First-principles data

compound; space group; system; functional; remark; result; measured
CoSbS3; Pnma; S_Sb; hybrid DFT (HSE06); further charges may be stable; "charge-state transition level (+/-) referenced to the VBM 0.06 eV; charge-state transition level (+/-) under the CBM 0.99 eV"; -
FrCm(SeO4)2; P-3; -; r2SCAN shifted to the HSE06 gap; -; "static index of refraction (electronic only) 1.64; ion-clamped dielectric constant 2.68; 589 nm refractive index 1.65; double refraction at long wavelengths 0.021; refractive-index anisotropy at 589 nm 0.021; constringence 53"; -
AlTa(PO4)2(SO4); Cc; -; hybrid DFT (HSE06); -; "theoretical E_g^dir 5.16 eV; theoretical E_g^SOC 5.11 eV; theoretical SOC-corrected minimum direct gap 5.11 eV"; -
Ba2MgNpS5; Cmc21; -; hybrid DFT (HSE06); -; theoretical bandgap 2.6 eV; -
K2YCrSe4; P2/m; -; r2SCAN+rVV10; -; theoretical bandgap 1.2 eV; -
RbNdS2; R-3m; -; r2SCAN+rVV10; -; "C11 88.7 GPa; C12 25.0 GPa; C13 26.5 GPa; C33 73.1 GPa; C44 27.7 GPa; C14 10.5 GPa"; -
BaAuLiGe2; I-4m2; -; DFT (r2SCAN); -; theoretical bandgap 0.0 eV; -
CrIr3; I4/mmm; -; DFT (r2SCAN); -; "crystal density 18.86 g cm⁻³; E_hull (compound itself excluded from the hull) 55 meV per atom; crystal binding energy relative to isolated atoms 6.41 eV per atom; total DOS at the Fermi energy 0.65 per eV per atom"; -
hexagonal GST-147; P-3m1; Pd_Ge, 1 in 4; hybrid DFT (HSE06); -; "theoretical largest spacing between adjacent energy levels near the Fermi level 0.467 eV; theoretical ε(lowest unoccupied) − ε(highest occupied) 0.000 eV"; GeSb4Te7 (amorphous): optical gap = 0.5 eV (film, optical transmission)
Ba2CuZn; P63/mmc; -; r2SCAN+rVV10; metallic, and in good metals electrons carry most of the heat; "r²SCAN Wiedemann-Franz electronic thermal conductivity κ_el at 300 K 15 W/mK; bulk/shear modulus ratio 3.56; longitudinal acoustic velocity 2.21 km/s; speed of sound (transverse waves) 1.00 km/s; average speed of sound 1.13 km/s; T_D 101 K; lower limit of lattice thermal conductivity 0.21 W/mK"; -
Hf3Co7Ni2; R-3m; -; DFT (r2SCAN); -; "electric field gradient V_zz at Ni -0.51 ×10²¹ V/m²; Ni-site field-gradient asymmetry parameter 0.00; size of the Ni NMR quadrupolar coupling C_Q 1.98 MHz; highest NQR transition frequency for Ni 0.989 MHz"; -
Cs2Na2PuS4; C2/m; -; r2SCAN+rVV10; -; conduction-band effective mass 36.00 m_e; -
SrInGa2; Pnma; -; DFT (r2SCAN); -; ⟨ε_2^inter⟩ (800–2500 nm) 27; -
Ni9Sn; P4/m; -; DFT (r2SCAN); -; formation energy from the elements 0.0 eV per atom; -
Cu6InSn; P-6m2; -; HISS; -; V/N 14 Å3/atom; -
RbScTiBr6; C2/c; -; r2SCAN+U+rVV10; -; conduction-band effective mass 28.00 m_e; -
LaPd2AsP; P4/nmm; -; DFT (r2SCAN); -; "color coordinate L* 71; CIELAB a* -1; yellowness (b*) -1; metric chroma C*_ab 2"; -
V6CoSi; Pm-3; -; DFT (r2SCAN); -; "450 nm reflectance 61 %; 550 nm reflectance 65 %; 633 nm reflectance 67 %; 650 nm reflectance 68 %"; -
Gd3CuO6; P-1; -; DFT (r2SCAN); -; VB1–VB2 splitting in the spin channel of the VBM 0.12 eV; -
ordered Hf0.75Ti0.25O2; P-1; Cr_Hf, site 2i at 0.22 0.79 0.77; r2SCAN with HSE06 band edges; -; "no-phonon line energy for electron trapping by the defect in charge state 0 2.58 eV; reorganization energy for electron capture by the q = 0 defect 1.05 eV; mean phonon energy ħω for electron capture at q = 0 73 meV; lower bound on the HR factor for electron capture at charge 0 14.4; classical electron capture barrier ΔE_b (initial charge 0) 0.56 eV; PL band maximum ħω_max for radiative capture of a CBM electron in charge state 0 1.53 eV"; -
Li2CaGeSe4; I-42m; -; AFQMC on cohesion (against r2SCAN); -; change in cohesive energy on going from DFT to auxiliary-field QMC 0.06 eV per atom; -
bismuth; Im-3m; -; r2SCAN+rVV10; -; V/N 31 Å3/atom; Bi (R-3m): volume = 35.38 Å³/atom (diffraction)
Sr2PdCu; R3m; -1% biaxial strain in the (11-20) plane; DFT-PBEsol; -; "density of states within about 0.2 eV of the Fermi energy 0.646 states/eV per atom; average band velocity magnitude at E_F 4.597 10⁵ m/s; energy relative to the unstrained structure 0.923 meV per atom; mean biaxial stress (tension positive) -0.461 GPa"; -
tritin tetroxide; P21/c; +3.6% biaxial strain in the (100) plane, other dimensions held; TASK; -; theoretical E_g^dir 3.539 eV; -
Y3Mg3Rh2Pt; P-62m; -; DFT (r2SCAN); -; "imaginary part of the interband dielectric function at 3 eV 11; imaginary part of the interband dielectric function at 5 eV 5.5"; -
Ca2Pt4AuSn3; P-4m2; neutral Ca_Sn (5-fold site), 30-atom cell; DFT-PBEsol; -; density of states within about 0.4 eV of the Fermi energy 0.406 states/eV per atom; -
rocksalt lead selenide; Fm-3m; -; r2SCAN+rVV10 and r2SCAN; -; "wavenumber ν̃ of the most intense IR line 44 cm⁻¹; infrared intensity I_IR of the strongest IR-active phonon 1206 km/mol; IR intensity summed over all modes 1206 km/mol; highest longitudinal-optic (LO) polar mode frequency 148 cm⁻¹"; zone-centre LO phonon = 133 cm⁻¹ (NaCl type, 300 K)
RbGa2I8; C2/m; -; r2SCAN+rVV10; -; "distance to the convex hull 105 meV per atom; crystal binding energy relative to isolated atoms 2.32 eV per atom; crystal density 3.74 g cm⁻³; SOC-corrected formation energy -0.629 eV per atom"; -
BaAg3Au2; P6/mmm; -; DFT (r2SCAN); -; "plasma frequency 5.52 eV; v_F,rms 6.84 ×10⁵ m/s; ρ·λ 14.2 ×10⁻¹⁶ Ω m²; minimum plasma frequency 4.00 eV; highest plasma frequency ω_p in any direction 7.72 eV; ρ_0λ along the best axis 8.55 ×10⁻¹⁶ Ω m²"; -
lanthanum silver oxysulfide; P4bm; -; hybrid DFT (HSE06); -; theoretical bandgap 2.7 eV; -
neodymium aluminate; R-3c; at 300 K; DFT (r2SCAN); -; "force from third-order IFCs as % of that from second-order IFCs at classical thermal displacements 12; four-phonon percentage of the total scattering rate of heat-carrying phonons 11; off-diagonal contribution to lattice thermal conductivity in percent 8"; -
Mg7Mn3V3O13; R3; temperature: 300; Boltzmann equation in PET-OMat, on a structure that the potential relaxed and DFT didn't; without scattering by spins; "isotropic average of the lattice thermal conductivity κ_l at 300 K from MLP-based BTE calculations 7.42 W/mK; κ_ph at 300 K along the most thermally conductive direction, from the BTE using a machine learning potential (MLP) 8.12 W/mK; smallest principal value of the MLIP-based BTE lattice thermal conductivity tensor at 300 K 7.06 W/mK; ratio of maximum to minimum directional lattice thermal conductivity at 300 K from the Boltzmann transport equation with a machine learning interatomic potential 1.15; average lattice thermal conductivity without isotope scattering at 300 K from the Boltzmann transport equation with a machine-learned interatomic potential 7.46 W/mK; BTE-calculated a-axis lattice thermal conductivity κ_L at T = 300 K using a machine learning potential (MLP) 7.06 W/mK"; -